orthorhombic CuCoGeS4 [Imma, #74] (at 300 K) was studied in r²SCAN, where its median free path (heat carriers) equals 150 nm, its median speed (heat carriers) equals 3.4 km/s and its median lifetime (heat carriers) equals 35 ps.
Within r²SCAN, orthorhombic Ca2MgAsSb [Cmc21, #36] (at 2 GPa) is found to have a calculated band gap of 1.35 eV.
Within r2SCAN and r2SCAN+rVV10, orthorhombic WMoSe4 [Cmm2, #35] is found to have a largest Pockels coefficient of 0.36 pm/V, a largest n3r of 17.3 pm/V and a largest n3r over the permittivity along the field of 1.16 pm/V.
RbH2SI [Pmma] was studied in HSE, where its calculated band gap equals 4.80 eV.
cubic Co7Pt [Fm-3m, #225] was studied in r²SCAN, where its interband ε2 (3 eV) equals 17 and its interband ε2 (5 eV) equals 5.1.
trigonal Hf3Pt2NiGe3 [P3m1, #156] was studied in r²SCAN, where its calculated band gap equals 0.87 eV.
orthorhombic Pt5Ga [Cmmm, #65] was studied in r²SCAN, where its shear modulus equals 64.2 GPa, its Young's modulus equals 177 GPa, its Poisson ratio equals 0.38, its density equals 19.2 g/cm³, its hydrostatic bulk modulus equals 250 GPa and its universal anisotropy index equals 0.41.
In0.1875Al0.0625Ga0.75As/AlAs on GaAs(001) was studied in HSE06 + SOC, where its electron barrier from the first layer into the second equals 0.231 eV, its hole barrier from the first layer into the second equals 0.619 eV, its calculated first layer's gap equals 1.122 eV and its calculated second layer's gap equals 1.971 eV.
Li2CdSiSe2STe [Cm] (+1.6% biaxial strain in the (001) plane) was studied in HSE, where its calculated smallest direct gap equals 2.616 eV.
Within r²SCAN, orthorhombic RbSbB2O6 [Pmn21, #31] is found to have an energy above hull of 25 meV/atom, a cohesive energy of 5.46 eV/atom, a density of 4.04 g/cm³ and a formation energy with spin-orbit coupling of -2.179 eV/atom.
Within r²SCAN, triclinic Cu2PO4 [P-1, #2] is found to have a plasma frequency of 0.71 eV, a rms Fermi velocity of 1.14 ×10⁵ m/s, a resistivity times mean free path of 129 ×10⁻¹⁶ Ω m², a lowest plasma frequency of 0.44 eV, a highest plasma frequency of 0.93 eV and a resistivity times mean free path along best axis of 67.0 ×10⁻¹⁶ Ω m².
Within HSE, Ruddlesden-Popper Sr3Mn2O7 is found to have a sizes of the largest moments within atomic spheres (Mn) of 2.57 μB.
CaGe2O5 [Pbam] was studied in r²SCAN, where its volume equals 10.8 Å³ per atom. Experimentally, CaGe2O5 (P1) has a volume of 11.28 Å³/atom (diffraction).
Within r²SCAN, tetragonal Pt2CuGe [P4/mmm, #123] is found to have a states at Fermi level with spin-orbit coupling of 0.33 per eV per atom.
cubic AgRhF6 [Fm-3m, #225] was studied in r2SCAN + SOC, where its magnetic anisotropy constant equals -8.95 MJ/m³, its magnetic anisotropy energy equals -8.2 meV per magnetic atom and its spin magnetisation equals 0.16 T.
monoclinic Fe2IrBr8 [Cm, #8] was studied in HSE, where its calculated band gap equals 1.63 eV.
Within r²SCAN, VRh6Al [P4/mmm] is found to have a quadrupole coupling size (Al) of 0.949 MHz and a highest NQR line (Al) of 0.285 MHz.
Within r²SCAN, La6Ag2AuC [P21/c] is found to have a mean Bader basin volume (La) of 28.6 Å³, a mean Bader basin volume (Ag) of 37.2 Å³, a mean Bader basin volume (Au) of 35.9 Å³ and a mean Bader basin volume (C) of 18.8 Å³.
Within r²SCAN, the C 1s core level of rhombohedral B4C (reference: graphite, in space group 194) is found to have a binding energy from the valence band top of 283.87 eV, a binding energy shift of -0.53 eV, an initial state part of the shift of -0.43 eV and a screening part of the shift of -0.10 eV.
Ba2BiZrO6 [P-1] was studied in r²SCAN, where its nearest neighbours (Zr–O) equals 2.09 Å, its nearest neighbours (Bi–O) equals 2.23 Å and its nearest neighbours (Ba–O) equals 2.75 Å.
tetragonal ZrTa3Nb4 [P4/mmm, #123] was studied in r²SCAN, where its bulk modulus equals 168 GPa.
Within r²SCAN, monoclinic SrPd2S4 [P21/m, #11] is found to have an elastic constant (C44) of 21.0 GPa, an elastic constant (C55) of 27.7 GPa, an elastic constant (C66) of 19.3 GPa, an elastic constant (C15) of -7.5 GPa, an elastic constant (C25) of -15.8 GPa and an elastic constant (C35) of 1.2 GPa.
Within r²SCAN, La2NiIrGa [P4/nmm] is found to have a states at Fermi level with spin-orbit coupling of 0.69 per eV per atom.
Dy3Si2O6Cl5 [C2/m] was studied in r²SCAN, where its bulk modulus equals 61 GPa.
Within r2SCAN+U, tetragonal MnCrSnO6 [P42nm, #102] is found to have an electron density of states mass of 17 m_e, an effective density of conduction states at 300 K of 1.8e+21 per cm³, a distance to the next conduction band of its spin of 0.00 eV, a hole mass of 8.9 m_e, a hole density of states mass of 5.5 m_e and an effective density of valence states at 300 K of 3.2e+20 per cm³.
Holes in moganite (SiO2) was studied in HSE06 + SOC (remark: The holes are so heavy that they may hop rather than move in bands, which the calculation assumes), where its Seebeck coefficient at 300 K (doping 1e+18 per cm³) equals 760 μV/K, its Seebeck coefficient at 300 K (doping 1e+19 per cm³) equals 562 μV/K, its Seebeck coefficient at 300 K (doping 1e+20 per cm³) equals 366 μV/K and its Seebeck coefficient at 300 K (doping 1e+21 per cm³) equals 188 μV/K.
Within DFT-LDA, the (110) surface of cubic BaCaAu2 [Fm-3m, #225] (8.0 Å film) is found to have a surface energy of 0.80 J/m².
BaCuScTe3 [Cmcm] was studied in HSE, where its calculated least direct gap equals 1.26 eV, its calculated band gap with spin-orbit coupling equals 0.60 eV and its calculated least direct gap with spin-orbit coupling equals 1.01 eV.
tetragonal MgHg3Se4 [I-42m, #121] was studied in r2SCAN+rVV10, where its energy above hull equals 36 meV/atom, its cohesive energy equals 2.38 eV/atom, its density equals 6.93 g/cm³ and its formation energy with spin-orbit coupling equals -0.531 eV/atom.
cubic Al4As3P [P-43m, #215] was studied in HSE, where its calculated least direct gap equals 2.01 eV.
Within r²SCAN, NaBS2 [R-3c] is found to have a mean on site force constant (Na) of 20 N/m, a mean on site force constant (B) of 322 N/m and a mean on site force constant (S) of 201 N/m.
orthorhombic Y2Ru3Ge5 [Ibam, #72] was studied in r²SCAN, where its mean Bader basin volume (Y) equals 15.1 Å³, its mean Bader basin volume (Ru) equals 19.3 Å³ and its mean Bader basin volume (Ge) equals 17.4 Å³.